{"compound": "scheelite-type strontium molybdate", "method": "DFT-r2SCAN", "conduction-band effective mass [mₑ]": 2.53}
{"compound": "h-boron nitride", "system": "uniaxial strain ε = -1.5% along [1-100]", "expt.": "unstrained BN (hexagonal (h-BN), P63/mmc): a = 2.504, c = 6.661 Å; unstrained BN (hexagonal, P63/mmc): density 2.2 g/cm³", "method": "rev-vdW-DF2", "lattice parameter a [angstrom]": 2.484, "c-axis length [angstrom]": 6.541, "mass per unit volume [g cm⁻³]": 2.336, "avg. NN distance rNN [angstrom]": 1.433, "shortest center-to-vertex distance in the N coordination polyhedron [angstrom]": 1.433, "longest N bond length in the first coordination shell [angstrom]": 1.445}
{"compound": "CdCrS₂", "space_group": "I2₁2₁2₁", "method": "DFT-r2SCAN", "mass per unit volume [g cm⁻³]": 4.40, "energy relative to the most stable decomposition products [meV/atom]": 165, "cohesive energy per atom [eV/atom]": 3.34}
{"compound": "rhombohedral LaAlO3", "space_group": "R-3c", "system": "temperature: 300, grain: 20", "expt.": "thermal conductivity 11.5 W/(m K) (295 K, dc heated bar)", "method": "Boltzmann equation in PET-MAD, on a structure that the potential relaxed and DFT didn't", "Tr(κL)/3 at 300 K (BTE, ML interatomic potential) [W/m·K]": 11.68, "largest eigenvalue of the κl tensor at 300 K (MLIP + BTE) [W/m·K]": 12.79, "phonon thermal conductivity κph in the direction where it is lowest, from the Boltzmann equation with an ML potential at 300 K [W/m·K]": 11.12, "κph anisotropy ratio (max/min, 300 K, MLFF + BTE)": 1.15, "isotropic average of κl at 300 K in the absence of isotopic disorder (MLFF-based Boltzmann transport calculation) [W/m·K]": 11.69, "average phonon linewidth as a percentage of frequency at 300 K from a BTE calculation with a machine learning potential (MLP) [%]": 2.1}
{"compound": "FeB-type titanium monosilicide", "expt.": "a = 6.55, b = 3.64, c = 4.99 Å (published cell of synthetic TiSi, on the paper's own axes), density 4.24 g/cm³ (yeite, FeB type, single crystal, calculated from EBSD cell and empirical formula)", "method": "DFT-PBEsol", "lattice parameter a [angstrom]": 6.455, "unit-cell parameter b [angstrom]": 3.621, "c-axis length [angstrom]": 4.963, "mass per unit volume [g cm⁻³]": 4.349, "avg. NN distance rNN [angstrom]": 2.467}
{"compound": "δ-titanium dihydride", "system": "under an applied pressure of 6 GPa", "expt.": "TiH2 (Fm-3m) at ambient pressure: volume 7.42 Å³/atom (diffraction)", "method": "DFT-PBEsol", "V/N [Å3/atom]": 6.7}
{"compound": "beta-K2Te2", "space_group": "P63/mmc", "method": "DFT-HSE06", "calculated min. direct gap [eV]": 1.45}
{"compound": "RhO2", "space_group": "P42/mnm", "method": "DFT-PBEsol", "c-axis resistivity–mean free path product [10⁻¹⁶ Ω m²]": 11.98}
{"compound": "Be2ThB2O7", "space_group": "Pnma", "method": "DFT-r2SCAN", "ε∞": 3.84, "wavenumber of the lowest optical phonon at the Γ point [cm^-1]": 68, "wavenumber of the highest vibrational mode at the Brillouin zone center with TO–LO splitting [cm^-1]": 1221, "mean infrared-active phonon frequency [cm^-1]": 128}
{"compound": "F₃Li₂Rb", "space_group": "Cmcm", "method": "DFT-r2SCAN", "mass per unit volume [g cm⁻³]": 2.99, "energy relative to the most stable decomposition products [meV/atom]": 71, "cohesive energy per atom [eV/atom]": 4.09}
{"compound": "TiAg", "space_group": "P4/nmm", "method": "AM05", "near-Fermi-level density of states (DOS, window half-width ≈ 0.2 eV) [states/eV per atom]": 0.553, "mean magnitude of the group velocity on the Fermi surface [10⁵ m/s]": 4.217}
{"compound": "Ca₂Pt₃Sn", "space_group": "P6/mmm", "method": "DFT-r2SCAN", "V/N [Å3/atom]": 22.5}
{"compound": "AcKO₂", "space_group": "C2/c", "method": "DFT-r2SCAN", "mass per unit volume [g cm⁻³]": 6.27, "energy relative to the most stable decomposition products [meV/atom]": -86, "cohesive energy per atom [eV/atom]": 5.29}
{"compound": "Hf2Ta3Se2", "space_group": "I4/mmm", "method": "vdW-DF3-opt2", "net spin moment [Bohr magnetons per atom]": 0.00}
{"compound": "KNaO₃Ti", "space_group": "C2/c", "method": "DFT-r2SCAN", "ΔHf [eV/atom]": -2.68}
{"compound": "CaNi2Bi2", "space_group": "P4/nmm", "method": "DFT-r2SCAN", "mass per unit volume [g cm⁻³]": 8.78, "energy relative to the most stable decomposition products [meV/atom]": 130, "cohesive energy per atom [eV/atom]": 3.44, "total density of states (TDOS) at EF [per eV per atom]": 0.54}
{"compound": "AuCaSb", "space_group": "P6₃/mmc", "method": "DFT-PBEsol", "lowest optical phonon frequency at Γ (imaginary shown as negative) [cm^-1]": -53.35}
{"compound": "double perovskite La₂LiO₆Ta", "method": "DFT-r2SCAN", "V/N [Å3/atom]": 12.9}
{"compound": "AgCuF₆", "space_group": "R-3", "method": "DFT-HSE06", "calculated min. direct gap [eV]": 3.10}
{"compound": "iron sulfarsenide", "space_group": "P2₁", "method": "DFT-r2SCAN", "net spin moment [Bohr magnetons per atom]": 0.00}
{"compound": "manganese hexafluorosilicate", "space_group": "Pnn2", "method": "r²SCAN+U", "remark": "the magnetic order is undecided", "net spin moment [Bohr magnetons per atom]": 0.62}
{"compound": "InO₃Sc", "space_group": "R3c", "method": "DFT (LDA)", "Hill shear modulus [GPa]": 74.00, "VRH-averaged elastic modulus E [GPa]": 196.4, "c11 [GPa]": 315.4, "c12 [GPa]": 168.1, "c13 [GPa]": 130.2}
{"compound": "BrF₂IPb₂", "space_group": "P4mm", "method": "r²SCAN+rVV10", "modulus of rigidity (G) [GPa]": 17, "modulus of elasticity in tension [GPa]": 44}
{"compound": "TlErTe2", "space_group": "R-3m", "system": "temperature: 600, carriers: holes, doping: 19", "method": "derived from strained cells' stresses (PBEsol)", "longitudinal sound velocity [km/s]": 2.9}
{"compound": "Ag₂BS₄Y", "space_group": "I-42m", "method": "DFT-r2SCAN", "mass per unit volume [g cm⁻³]": 4.89, "energy relative to the most stable decomposition products [meV/atom]": 86, "cohesive energy per atom [eV/atom]": 4.37}
{"compound": "AuCu₅Se₈Ta₂", "space_group": "P-42m", "method": "r²SCAN+rVV10", "wavenumber of the lowest optical phonon at the Γ point [cm^-1]": 30, "wavenumber of the highest vibrational mode at the Brillouin zone center with TO–LO splitting [cm^-1]": 279}
{"compound": "YIr2Si2", "space_group": "P4/nmm", "expt.": "volume 16.12 Å³/atom (293 K, diffraction)", "method": "DFT-r2SCAN", "V/N [Å3/atom]": 16.6}
{"compound": "KRhI4", "space_group": "P2/c", "method": "r²SCAN+rVV10", "net spin moment [Bohr magnetons per atom]": 0.00}
{"compound": "B11 AgZr", "system": "under an applied pressure of 12 GPa", "method": "RPBE", "near-Fermi-level density of states (DOS, window half-width ≈ 0.2 eV) [states/eV per atom]": 0.537, "mean magnitude of the group velocity on the Fermi surface [10⁵ m/s]": 5.162}
{"compound": "O₆Rb₃TlY₂", "space_group": "C2/m", "method": "DFT-r2SCAN", "ΔHf [eV/atom]": -2.32}
{"compound": "As₃Cs₃Na₂Sn", "space_group": "P-62m", "method": "r²SCAN+rVV10", "V/N [Å3/atom]": 36.6}
{"compound": "BaNa₂P₂Rb₂", "space_group": "R-3m", "method": "r²SCAN+rVV10", "net spin moment [Bohr magnetons per atom]": 0.00}